Simulation summary

Within PBE+D3, CsCl-type LiHg is found to have a density of states within about 0.2 eV of the Fermi energy of 0.297 states/eV per atom and an avg. Fermi velocity vF of 11.88 10⁵ m/s.

Hf3O4NCl (No. 164) was studied in PBE, where its calculated density equals 8.68 g/cm^3, its E_hull (compound itself excluded from the hull) equals 80 meV/atom and its cohesive energy per atom equals 7.11 eV/atom.

the (010) TiNbSi4 surface (No. 38) (7.0 Å film) was studied in PET-MAD-S 1.6 (machine-learned potential), where its surface energy per unit area equals 2.16 J/m^2.

Within r2SCAN, of the electrons alone, at long wavelengths, TlTaBr5Cl3 (No. 1) is found to have a birefringence magnitude of 0.381 and a real part of the refractive index of 2.102.

β-MoB2 (No. 166) was studied in r2SCAN, where its fraction of incident solar radiation absorbed by a flat surface equals 43 %, its negative of the ratio of the real to the imaginary part of the permittivity at 450 nm equals 0.00, its 450 nm reflectivity equals 42 % and its reflectivity difference ΔR between polarisations at λ = 450 nm equals 13 points.

Within PBEsol with the coupling to phonons, SbS2 (R-3m) is found to have an electronic specific heat coefficient γ of 7.63 mJ/(mol K²).

ThUC2 (No. 166) was studied in r2SCAN, where its TD-DFT optical penetration depth δp at λ = 30.4 nm equals 20.2 nm, its TD-DFT optical penetration depth δp at λ = 58.4 nm equals 8.0 nm, its reflectance at a wavelength of 30.4 nm from time-dependent density functional theory equals 2.08 % and its reflectance at a wavelength of 58.4 nm from time-dependent density functional theory equals 10.0 %.

Within PBEsol, Sc3Ni15Rh5P6 (R3m) is found to have a heat of formation of -0.72 eV/atom.

LaB6 (No. 221) was studied in r2SCAN, where its magnetization M equals 0.00 μB/atom.

Within PBEsol, cubic ZnS (-1.5% uniaxial strain along [001]) is found to have an average volume per atom of 19.2 Å³ per atom. As measured, unstrained ZnS (F-43m) has a volume of 19.84 Å³/atom (diffraction).

Within LAK, α-W is found to have an average volume per atom of 16.5 Å³ per atom. When it is measured, the volume is 15.85 Å³/atom (diffraction).

Within r2SCAN+U, MnCrO4 (P-1) (remark: the magnetic order is undecided) is found to have a maximum local moment m_max of 2.67 Bohr magnetons, a magnetization of 1.04 T, a magnitude of the spin polarisation of the Fermi-level density of states of 100 % and an E(lowest non-FM order) − E(FM) of 1 meV per magnetic atom. When Mn0.5Cr0.5O2 (alloy, orthorhombically distorted rutile, CaCl2 type, Pnnm) is measured, the saturation moment per atom is 0.107 μB.

HfPt3S8 (No. 12) (on the lattice of HfPt3Se8) was studied in PBE+D3(BJ), where its theoretical electronic band gap equals 0.86 eV.

LaMg2I7 (No. 12) was studied in r2SCAN+rVV10, where its hole effective mass in the heaviest direction equals 3.03 m0, its hole DOS mass equals 2.62 m0, its energy separation to the next band at the valence band maximum equals 0.22 eV, its minimum VB1–VB2 splitting over states near the VBM equals 0.10 eV and its splitting between the spin-up and spin-down valence band maxima equals 0.00 eV.

Within r2SCAN, from the Fermi surface, YFe2H (No. 12) is found to have a mean plasma frequency of 3.04 eV.

Ag3GeS3Cl (No. 36) was studied in r2SCAN+rVV10, where its magnetization M equals 0.00 μB/atom.